First-principles data

GaLi2BS4 (space group I-4, tetragonal) by PBEsol0 -> computed lowest direct bandgap 4.588 eV
Pt3PdNi2 (space group P4/mmm, tetragonal) by DFT (r2SCAN) -> volume-normalised absorption cross-section of a small spherical particle in water over 400–700 nm 14 μm²/μm³, volume-normalised absorption cross-section of a small spherical particle in water over 700–1350 nm 2.7 μm²/μm³
W3ZnK4O12 (space group P-1, triclinic) by DFT (r2SCAN) -> bulk elastic modulus 31 GPa
MoTlK2F6 (space group P21/c, monoclinic) by hybrid DFT (HSE06) -> largest magnitude of the magnetisation integrated over one Mo-centred atomic sphere 1.75 μ_B
SnAlMg14 (space group Amm2, orthorhombic) by DFT (r2SCAN) -> D(EF) with spin-orbit interaction 0.39 per eV per atom
MoMgSr2N4 (space group Pmmn, orthorhombic) by DFT (r2SCAN) (remark: has imaginary modes) -> minimum phonon frequency (negative if imaginary) -44 cm-1, high-frequency edge of the phonon DOS 939 cm-1, frequency of the uppermost LO branch as q → 0 939 cm-1
platinum(100) [Fm-3m]/InGaSb2(001) [P-4m2] [zincblende (100)] interface by r²SCAN+rVV10 (remark: this method failed a lab check: work of separation) -> separation work 3.13 J m⁻²
CrScBr6 (space group P-31c, trigonal) by r²SCAN+U+rVV10 -> avg. Bader charge (Sc) 1.91 e, avg. Bader charge (Cr) 1.49 e, avg. Bader charge (Br) -0.57 e
Mg5S3Se2 (space group I-4m2, tetragonal) by r²SCAN+D3(BJ) -> electron effective mass m* 0.25 m₀
3R-niobium disulfide, wavelength: 633, thickness: 10 by r²SCAN, from the optical spectrum -> intraband plasma energy ħω_p 2.87 eV
cobalt(II) fluoride (space group Pbca, orthorhombic) by r²SCAN+U -> highest magnetic moment on any atom 2.64 μ_B, saturation magnetization 0.00 T, energy by which FM order is favored over the best competing order -17.2 meV per magnetic atom [expt.: CoF2 (P42/mnm): ordered moment = 2.57 μB (for Co, at a low temperature)]
NbTiC2 (space group R-3m, rhombohedral), (10-11) surface plane, top layer a half-occupied layer of Ti, then C by DFT (r2SCAN) -> WF 2.83 eV
amorphous La2O3, Ge on La's site by hybrid DFT (HSE06) (remark: this method failed its lab check; a learned potential made the glass) -> standard deviation over sites of the +1/0 transition level above the valence band edge 0.13 eV, standard deviation over sites of the 0/-1 transition level above the valence band edge 0.19 eV, standard deviation over sites of the +1/-1 transition level above the valence band edge 0.15 eV
Sc(0001) on BaO(001) (rock salt structure) by r²SCAN+rVV10 with HSE06 band edges -> electron barrier height -0.26 eV
hafnium carbodiimide (space group Pbcn, orthorhombic), (001) surface plane by r²SCAN+rVV10 -> surface energy 0.67 J m⁻²
GaIr4La2Ge3 (space group P-4m2, tetragonal) by DFT (r2SCAN) -> Fermi-level density of states 0.60 per eV per atom
BiMn2OsO8 (space group Cmmm) by r²SCAN+U -> Fermi-level density of states 0.20 per eV per atom
PtSrSi3 (space group I4mm, tetragonal), P = 5 GPa by DFT (r2SCAN) (remark: without LO-TO splitting) -> highest phonon wavenumber at q = 0 (without LO–TO splitting) 392 cm-1
RhCaSi (space group P4/nmm, tetragonal) by r²SCAN+SOC -> near-Fermi-level density of states (DOS, window half-width ≈ 0.2 eV) 0.455 states/eV per atom
AlB3N2As2 (space group Pmm2, orthorhombic) by HSE06+D3 -> computed lowest direct bandgap 0.449 eV
ThAsO4Cl (space group C2/m, monoclinic) by DFT (r2SCAN) -> absolute value of the nuclear quadrupole coupling constant of arsenic 46.1 MHz, maximum arsenic nuclear quadrupole resonance (NQR) frequency 24.1 MHz, EFG tensor eigenvalue Vzz for Cl 4.19 ×10²¹ V/m², asymmetry parameter η of the Cl EFG tensor 0.57, absolute value of the nuclear quadrupole coupling constant of chlorine 8.28 MHz, maximum chlorine nuclear quadrupole resonance (NQR) frequency 4.36 MHz
NbTaN2 (space group Imm2, orthorhombic) by DFT (r2SCAN) -> ΔHf -1.34 eV atom⁻¹
AlGa7Sb8 (space group F-43m, cubic) by r²SCAN+rVV10 -> elastic stiffness C11 88.5 GPa, elastic stiffness C12 40.0 GPa, elastic stiffness C44 43.7 GPa
neodymium monoselenide (100) [Fm-3m]/silver thiophosphate (100) [Pmn21] interface by r²SCAN+rVV10 -> minimum interfacial distance 2.72 angstrom, interface dipole barrier -1.60 eV
SnHgS (space group P21/m, monoclinic), (100) surface plane, top layer Hg, then Hg and, on the other side, top layer Sn, then 2 S by r²SCAN+rVV10 -> γ_avg 0.27 J m⁻², mean direction-averaged surface stress (tensile positive) 0.2 N/m
TcK4O4 (space group C2/m, monoclinic) by DFT (r2SCAN) -> E_hull 31 meV per atom, cohesive energy of the solid 3.87 eV atom⁻¹, volumetric mass density 3.06 g/cm³
Rh2CoRb2S4 (space group Fmmm, orthorhombic) by r²SCAN shifted to the HSE06 gap -> long-wavelength limit of the optical refractive index n∞ 2.79, optical dielectric constant 7.80, n(589 nm) 2.53, birefringence Δn at long wavelengths 0.533, birefringence Δn at 589 nm 0.559, direct-transition absorption onset at α = 1 × 10⁴ cm⁻¹ 1.46 eV
V2MgCl6 (space group C2/m, monoclinic) by DFT (r2SCAN) (remark: not the ground state; doubtful: it includes the strain energy of another functional's geometry) -> ΔHf -1.86 eV atom⁻¹
Ga2In2P3Sb (space group Cm, monoclinic), +3% isotropic strain within the (010) plane by DFT (PBEsol) -> a-axis lattice constant 14.17 angstrom, b-axis lattice constant 4.008 angstrom, cell length c 7.359 angstrom, volumetric mass density 4.709 g/cm³, average nearest-neighbour interatomic distance 2.499 angstrom, shortest In–X distance (X in the first shell) 2.527 angstrom
AuRbSe2 (space group P4/mbm, tetragonal) by r²SCAN+rVV10 -> EFG tensor eigenvalue Vzz for Rb 2.45 ×10²¹ V/m², asymmetry parameter η of the Rb EFG tensor 0.00, absolute value of the nuclear quadrupole coupling constant of rubidium 7.92 MHz, maximum rubidium nuclear quadrupole resonance (NQR) frequency 3.96 MHz, EFG tensor eigenvalue Vzz for Se -38.8 ×10²¹ V/m², asymmetry parameter η of the Se EFG tensor 0.08
SrMgVP2O8 (space group P-1, triclinic), temperature: 600 K by r²SCAN+U -> lattice thermal conductivity along the a axis within a single 100 nm grain 1.7 W/m·K, b-axis κph within one 100 nm crystallite 1.3 W/m·K, phonon thermal conductivity in the c direction inside one 100 nm grain 1.3 W/m·K
Mg3CaSiN4 (space group I41/a, tetragonal), H interstitial defect (H_i), in the growth limit that most favours this defect by r²SCAN with HSE06 band edges -> defect formation energy E^f for a mid-gap Fermi level 0.96 eV